DFT results

According to r²SCAN, Ag₂NiSc₆ [Amm2, No. 38] has a formation energy per atom of -0.2 eV per atom.
At the r2SCAN+rVV10 level, Cs2Au2ThSe4 [C2/m] shows a formation energy per atom of -1.2 eV per atom.
According to LDA, Zn₂SO [Pm, No. 6] (remark: doubtful: it includes the strain energy of another functional's geometry) has a formation energy per atom of -1.2 eV per atom.
According to r²SCAN, Ir₂CaK₃O₉ [P6₃/mmc, No. 194] has a formation energy per atom of -1.5 eV per atom.
According to r²SCAN, Mg6FeO8 [Fm-3m] has a formation energy per atom of -2.7 eV per atom.
According to HSE06, NiYP₂ [I4̄m2, No. 119] has a formation energy per atom of -1.2 eV per atom.
According to PET-MAD-S 1.6 (machine-learned potential), ThLi₂Br₂I₄ [C2/m, No. 12] has a formation energy per atom of -1.7 eV per atom.
According to r2SCAN+D3(BJ), TaY₃O₇ [Cmcm, No. 63] (remark: doubtful: it includes the strain energy of another functional's geometry) has a formation energy per atom of -3.8 eV per atom.
At the r2SCAN+rVV10 level, Cs6ZnCl8 [R-3] shows a formation energy per atom of -2.1 eV per atom.
According to r²SCAN, Sn₄Pt₄Ca₃ [I4̄3m, No. 217] has a formation energy per atom of -0.7 eV per atom.
According to r²SCAN, KCu(SO4)2 [P-1] has a formation energy per atom of -1.4 eV per atom.
According to LDA, zirconium monosulfide [P4/nmm, No. 129] has a formation energy per atom of -1.7 eV per atom.
According to r²SCAN, NbNi2Ir [Pmmn] has a formation energy per atom of -0.4 eV per atom.
At the r²SCAN level, defect chalcopyrite zinc gallium sulfide shows a formation energy per atom of -0.9 eV per atom.
At the BLYP level, perovskite erbium ferrite shows a formation energy per atom of -2.5 eV per atom. In experiments on ErFeO3 (Pnma), the formation enthalpy is -1397 kJ/mol (compiled experimental thermochemistry).
According to r2SCAN+rVV10, KMnThSe4 [P21/m] has a formation energy per atom of -1.4 eV per atom.
At the r²SCAN level, ZnPd5Al4 [P4/mmm] shows a formation energy per atom of -0.8 eV per atom.
According to r²SCAN, PdLaSr₂Ba [P4/mmm, No. 123] has a formation energy per atom of -0.2 eV per atom.
At the r2SCAN+D3(BJ) level, BiBa₄Te₂Br [I4/mmm, No. 139] (remark: doubtful: it includes the strain energy of another functional's geometry) shows a formation energy per atom of -2.0 eV per atom.
According to r²SCAN, Ag₁₆MgSr₂ [R3m, No. 160] has a formation energy per atom of -0.1 eV per atom.
According to r²SCAN, SnLi₂S₃ [C2/c, No. 15] has a formation energy per atom of -1.0 eV per atom.
At the r2SCAN+rVV10 level, Y4GeSb2As [P2/m] shows a formation energy per atom of -1.3 eV per atom.
According to revTPSS, Au₂Nb₃Zr₃ [R32, No. 155] (remark: doubtful: it includes the strain energy of another functional's geometry) has a formation energy per atom of -0.3 eV per atom.
According to rVV10, ordered TaSnS₃.₅Se₀.₅ [P3m1, No. 156] has a formation energy per atom of -0.7 eV per atom.
According to r2SCAN+U, GaMnCoO₄ [P4₁22, No. 91] has a formation energy per atom of -1.9 eV per atom.
According to r²SCAN, ScHfZnAl [F-43m] has a formation energy per atom of -0.3 eV per atom.
At the r2SCAN+rVV10 level, InTi₄SiN₂ [P6̄m2, No. 187] (remark: doubtful: it includes the strain energy of another functional's geometry) shows a formation energy per atom of -1.3 eV per atom.
At the HSE06 level, AgRu₅W₄ [C2/m, No. 12] (remark: doubtful: it includes the strain energy of another functional's geometry) shows a formation energy per atom of 0.2 eV per atom.
At the PBEsol level, scheelite-type lithium gadolinium tetrafluoride shows a formation energy per atom of -3.7 eV per atom.
According to r²SCAN, Hf₅O₂N₅ [Cm, No. 8] has a formation energy per atom of -2.3 eV per atom.
According to r²SCAN, ordered MnCo₂Si₀.₅Ge₀.₅ [P4/mmm, No. 123] (1/1 SL) has a formation energy per atom of -0.4 eV per atom.
At the r2SCAN+rVV10 level, CrSbS₄ [C2/m, No. 12] shows a formation energy per atom of -0.6 eV per atom.